With HSE06 hybrid DFT, we obtain for Ba2Fe2O5 (Ama2) a calculated band gap of 3.02 eV.

With r2SCAN+rVV10 with HSE06 band edges, we obtain for a triclinic HfZrO<sub>4</sub>(001) [baddeleyite (001)]/monoclinic La<sub>2</sub>Si<sub>2</sub>O<sub>7</sub>(011) stack a valence offset (film less substrate) of -0.71 eV and a conduction offset (film less substrate) of -2.29 eV.

With HSE06 hybrid DFT, we obtain for Ag<sub>2</sub>CuMnF<sub>8</sub> (I-4m2) a calculated least direct gap of 0.80 eV.

With DFT (PBEsol), we obtain for Sn<sub>4</sub>Pb<sub>2</sub>STe<sub>5</sub> (P3m1) (+3% strain along the [11-20] axis, no transverse cell relaxation) an energy relative to the unstrained cell of 5.853 meV/atom and a uniaxial stress, positive in tension of 2.058 GPa.

With r2SCAN+rVV10 with HSE06 band edges, we obtain for the orthorhombic W<sub>2</sub>C(010)/cubic BAs(110) interface (remark: this method failed a lab check: a barrier's change between two metals on one substrate) an electron barrier of 1.61 eV and a hole barrier of 0.15 eV.

Calculations on TiS<sub>3</sub> (titanium trisulfide) (P2<sub>1</sub>/m) with revPBE yield a calculated band gap of 0.30 eV. As measured, it has an optical gap of 1.0 eV (rounded literature value).

With r2SCAN meta-GGA, we obtain for AlCr2VS6 (R3) an elastic constant (C11) of 176 GPa, an elastic constant (C12) of 66.9 GPa, an elastic constant (C13) of 71.0 GPa, an elastic constant (C33) of 166 GPa, an elastic constant (C44) of 69.4 GPa and an elastic constant (C14) of -10.2 GPa.

Calculations on VCoAs (P-62m) with r2SCAN meta-GGA yield a nearest neighbours (Co–As) of 2.32 Å and a nearest neighbours (V–As) of 2.50 Å.

Calculations on the hafnium-vacancy pair (Hf<sub>In</sub>–Va<sub>In</sub>) in InGaZnO<sub>4</sub> (IGZO) (P2/m) (ordered mixed crystal) with HSE06 hybrid DFT (remark: Hf_In–v_In can rearrange into a lower defect) yield a metastable transition level above valence band (0/-1) of 0.77 eV and a metastable transition level below conduction band (0/-1) of 2.21 eV.

With r2SCAN meta-GGA, we obtain for a-TiO<sub>2</sub>-Ta<sub>2</sub>O<sub>5</sub> (molar ratio 75:25) (remark: a learned potential made the glass) a static dielectric constant of 23.527.

With r2SCAN meta-GGA, we obtain for Ti<sub>8</sub>FeAg<sub>3</sub> (P4/mmm) a permittivity at 633 nm (ε1) of -0.09 and a permittivity at 633 nm (ε2) of 31.

Calculations on KZnP (P6<sub>3</sub>/mmc) with r2SCAN meta-GGA yield an energy of the cheapest swap of two unlike atoms of 3.56 eV.

Calculations on CaIrIn<sub>4</sub> (Pmma) with r2SCAN meta-GGA yield a bulk modulus of 72 GPa.

With r2SCAN meta-GGA, we obtain for Cs<sub>2</sub>PdH<sub>4</sub>F<sub>10</sub> (P2<sub>1</sub>/c) an energy above hull of 0.0 meV/atom, a cohesive energy of 3.43 eV/atom and a density of 3.72 g/cm³.

Calculations on RbYHgTe<sub>3</sub> (Cmcm) with r2SCAN meta-GGA yield a r2SCAN gap without the coupling of 1.29 eV.

With r2SCAN+rVV10, we obtain for a-GeO<sub>2</sub>-TiO<sub>2</sub> (44 mol% TiO<sub>2</sub>, balance GeO<sub>2</sub>) (remark: a learned potential made the glass) a mean Born charge (Ge) of 3.74 e, a mean Born charge (O) of -2.05 e and a mean Born charge (Ti) of 4.59 e.